## SrMnAl4 intermetallic (Pmma)
r²SCAN results
electrons per atom (filled shells, Mn 3d): 5.9
band centre from the Fermi level (filled shells, Mn 3d): -2.43 eV
electrons per atom (filled shells, Al 3p): 2.3
band centre from the Fermi level (filled shells, Al 3p): -3.09 eV

## HgZn4S3Se2 (Imm2)
LDA results
calculated smallest direct gap: 0.961 eV

## CsRbHCl (R3m), (0001) biaxial strain, ε∥ = +1.6%, ε⊥ = 0
HSE06 results
lowest optical phonon at the zone centre (negative if imaginary): 44.85 cm⁻¹

## Be2Si2As3P (C2)
r²SCAN results
energy of formation: -0.33 eV/atom

## Li2SrSiO4 (P3_121)
the Bethe-Salpeter equation (on r2SCAN's bands) results
binding energy of the lowest singlet exciton by the Bethe-Salpeter equation: 1.077 eV
height of the lowest singlet exciton above the lowest triplet: 171.0 meV
best-polarised oscillator strength of the first bright exciton: 0.264 per nm³
total oscillator strength of the first bright exciton: 0.18 per nm³
separation of the lowest singlet from the first that isn't dark: 113 meV
height of the first bright exciton above the lowest singlet: 221 meV

## UNBr (P4/nmm)
r2SCAN+rVV10 results
energy of formation: -1.83 eV/atom

## YCuGa intermetallic (C2/m)
r²SCAN results
field gradient Vzz (Ga): 6.01 ×10²¹ V/m²
field gradient's asymmetry (Ga): 0.36
quadrupole coupling size (Ga): 24.9 MHz
highest NQR line (Ga): 12.7 MHz

## indium sulfide In2S3 (Fddd)
r²SCAN results
remark: without LO-TO splitting
top optical phonon: 308 cm-1
lab value: In2S3 (tetragonal defect spinel, I41/amd): highest zone-centre phonon = 367 cm⁻¹ (Raman scattering)

## BaSrPtGa intermetallic (R3m)
GGA-PBEsol results
elastic constant C13: 8.88 GPa
elastic constant C33: 18.05 GPa
elastic constant C44: 3.95 GPa
Drude plasma energy (mean over directions): 3.204 eV
Drude plasma energy (in the basal plane): 3.423 eV
Drude plasma energy (along c): 2.713 eV

## BaYFe2O5 (P4/mmm)
r2SCAN+U results
bulk modulus: 148 GPa

## BaCaSn intermetallic (Pnma)
HSE06 results
calculated band gap: 0.61 eV

## zircosulfate (Zr(SO4)2·4H2O)
r2SCAN+rVV10 results
field gradient Vzz (Zr): 6.26 ×10²¹ V/m²
field gradient's asymmetry (Zr): 0.54
quadrupole coupling size (Zr): 26.6 MHz
highest NQR line (Zr): 7.60 MHz
field gradient Vzz (S): -1.59 ×10²¹ V/m²
field gradient's asymmetry (S): 0.41

## Hf3Cu2Ga4 intermetallic (C2/m)
r²SCAN results
resistivity times mean free path along worst axis: 24.4 ×10⁻¹⁶ Ω m²

## cesium dysprosium molybdenum oxide CsDyMo2O8 (P2/c)
r²SCAN results
electron Frohlich coupling: 7.17
hole Frohlich coupling: 7.79
mean longitudinal polar phonon: 38 meV

## indium aluminum phosphide In3AlP4 (P-43m), interstitial Br atom
r2SCAN, against HSE06's band edges results
defect's donor level, below the conduction-band bottom: 0.72 eV
defect's deepest level, from the nearer band edge: 0.72 eV

## Cu2Au6Al intermetallic (C2/m)
r²SCAN results
colour CIELAB (L*): 84
colour CIELAB (a*): 7
colour CIELAB (b*): 10
colour CIELAB (C*): 12

## yttrium chromium gallium germanide Y3CrGa3Ge2 (P-62m)
r²SCAN results
volume: 19.9 Å³/atom

## cobalt gallium oxide CoGa2O4 (P4_122)
r2SCAN+U results
energy above hull: 14 meV/atom
density: 6.07 g/cm³

## Y3ZnAl2 intermetallic (P4/mmm)
LDA results
density of states within about 0.4 eV of the Fermi level: 0.611 states/eV per atom

## sodium lanthanum cerium sulfide Na4La3CeS8 (R-3m), 300 K
r2SCAN+rVV10 results
cubic forces at classical thermal displacements percent of harmonic: 18
four phonon percent of heat carrying phonons scattering: 10

## FeAsO4 (Imma)
r2SCAN+U results
hole mass (along c): 1.2 m_e
hole mass (along a): 9.7 m_e
hole mass (along b): 20 m_e

## Ba8Rh3Ag intermetallic (R-3m)
r2SCAN+rVV10 results
elastic constant (C11): 30.2 GPa
elastic constant (C12): 11.8 GPa
elastic constant (C13): 8.8 GPa
elastic constant (C33): 10.9 GPa
elastic constant (C44): 5.2 GPa
elastic constant (C14): 1.6 GPa

## scandium nickel gold carbide Sc2NiAuC (P4/mmm)
r²SCAN results
colour CIELAB (L*): 75
colour CIELAB (a*): -5
colour CIELAB (b*): 6
colour CIELAB (C*): 8

## potassium cerium gold selenide KCeAuSe3 (Cmcm)
r2SCAN+rVV10 results
hole mass (along a): 0.54 m_e
hole mass (along c): 2.2 m_e